Simulation summary

r2SCAN predicts that CuAuGa2O4 [P-6m2] has a Cu RMS displacement per axis at 0 K of 0.047 Å, an Au RMS displacement per axis at 0 K of 0.031 Å, a Ga RMS displacement per axis at 0 K of 0.036 Å and an O RMS displacement per axis at 0 K of 0.050 Å.
r2SCAN gives Ag3AsS4 [P-43n] an average volume per atom of 21.6 A^3/atom. Experiment gives Ag3AsS4 (Pmn21) a volume of 22.33 Å³/atom (diffraction).
HSE06 gives Y2Hf2O7 pyrochlore a calculated bandgap of 4.77 eV.
HSE06 predicts that an yttrium vacancy defect (Vac_Y) in Y3CuGeSe7 [P6_3] has a (2-/3-) defect level above the top of the valence band of 0.88 eV and a (2-/3-) defect level below the bottom of the conduction band of 1.18 eV.
r2SCAN+rVV10 gives CaSb3Se6 [P2_1/m] a nearest-neighbour bond length d(Sb–Se) of 2.63 Å and a nearest-neighbour bond length d(Ca–Se) of 3.01 Å.
r2SCAN predicts that TaV4Sb4 [I4/m] has a formation energy per atom of -0.23 eV atom⁻¹.
r2SCAN+rVV10 predicts that BaSrPtZn [R3m] has a nearest-neighbour bond length d(Pt–Zn) of 2.57 Å, a nearest-neighbour bond length d(Sr–Zn) of 3.22 Å and a nearest-neighbour bond length d(Ba–Pt) of 3.34 Å.
r2SCAN gives Na3Ca2TaO6 [Fddd] a magnitude of C_Q(Ta) of 286 MHz and a highest NQR transition frequency for Ta of 58.0 MHz.
r2SCAN gives Mg3Cu2In [P4/mmm] (ε_biax = -0.75% in the (001) plane) a frequency of the lowest Γ-point optical mode (negative values denote imaginary frequencies) of 60.37 cm-1.
HSE06 gives nitrogen replacing oxygen (N_O) in La2ScAlO6 [P2_1/c] (4e site (0.33, 0.23, 0.04)) (remark: further charges may be stable) a (3+/2+) defect level above the top of the valence band of 1.38 eV, a (3+/2+) defect level below the bottom of the conduction band of 4.52 eV, a (2+/0) defect level above the top of the valence band of 1.52 eV, a (2+/0) defect level below the bottom of the conduction band of 4.39 eV, a (0/-) defect level above the top of the valence band of 2.04 eV and a (0/-) defect level below the bottom of the conduction band of 3.86 eV.
r2SCAN predicts that CdCr2Te4 [Fd-3m] (remark: without spin-orbit coupling) has a calculated bandgap of 0.16 eV.
r2SCAN0 predicts that gold replacing nickel (Au_Ni) in BaNiO3 [P6_3mc] (site fraction 1/6) has a net magnetic moment of the simulation cell (spin only) of 1 μ_B and a largest local magnetic moment (spin contribution) of 1.295 μ_B.
r2SCAN gives Cs5AgCl4 [I4/mmm] ([001] axis strained uniaxially by -1.6%) an average volume per atom of 44.3 A^3/atom.
r2SCAN + spin-orbit coupling gives K5BaNbP4 [Cc] a spin-orbit-induced spin splitting in the valence band of 0.00 meV, a valence-band spin-splitting coefficient α of 0.06 eV Å and a conduction-electron spin splitting of 3 meV.
HSE06 gives a spinel ZnGa2O4(111) slab [Fd-3m] (half a layer of Ga termination above Zn, from the bulk band edges) an E_vac − E_CBM of 1.63 eV.
r2SCAN with independent particles and HSE06's gap, at long wavelengths gives Ag2InBS4 [I-4] (gap: HSE06, wavelength: 248, thickness: 500) a n(0) (IPA) of 2.52 and a long-wavelength birefringence in the independent-particle approximation of 0.030.